[PET-OMAD-S (machine-learned potential)] fluorite-type BaF2: bulk elastic modulus = 63 GPa; vs observed: bulk modulus = 58.12 GPa (fluorite, 298 K, adiabatic, pulse superposition)
[r²SCAN, for the best-conducting or the mean polarisation] InCuMg (space group Pnma, orthorhombic), wavelength: 633, thickness: 10: lowest plasmon energy for the electric field along the most conductive direction or averaged over directions = 12.39 eV
[rVV10] WMoIrPt (space group Pmm2): density of states N(E) averaged over approximately EF ± 0.2 eV = 0.561 states/eV per atom, ⟨vF⟩ = 4.859 10⁵ m/s
[r²SCAN fit to orders, mean field] Fe2KRbO4 (space group C2221, orthorhombic), transition: Curie: mean-field TC from exchange constants fitted to the energies of magnetic configurations = 1884 K
[r²SCAN+rVV10] Ni3Hf (space group R-3m, rhombohedral), (0001) surface plane, 12.7 Å thin film: γ_surf = 2.69 J/m²
[r²SCAN+rVV10] AuCsS3 (space group C2/m, monoclinic): calculated density = 4.72 g cm⁻³, decomposition energy (negative if stable) = 39 meV per atom, cohesive energy (E_coh) = 3.30 eV/atom
[r²SCAN+rVV10] Al2AgKCl8 (space group I-4, tetragonal): calculated minimum direct band gap = 4.40 eV
[r2SCAN] OsSc2Li (space group Fm-3m, cubic), (111) surface plane: γ_surf = 1.34 J/m²
[PBE] B2 RuTi (space group Pm-3m, cubic), external pressure of 3 GPa: volume per atom = 14.4 Å³ per atom; vs observed: RuTi (Pm-3m) at ambient pressure: volume = 14.42 Å³/atom (diffraction)
[HSE06, with the vacuum from r²SCAN+rVV10] SrInIO6 (space group P312), (11-20) surface: surface HSE06 ionization potential = 8.72 eV, surface HSE06 electron affinity = 4.38 eV
[PBE0@PBE] Hf3SiO8 (space group P2/m), at 3 GPa: calculated band gap = 5.60 eV
[r²SCAN+D3(BJ)] NbSeSBr2 (space group C2/m, monoclinic), 2D form, layer number N = 1: energy of cleavage = 0.27 J/m²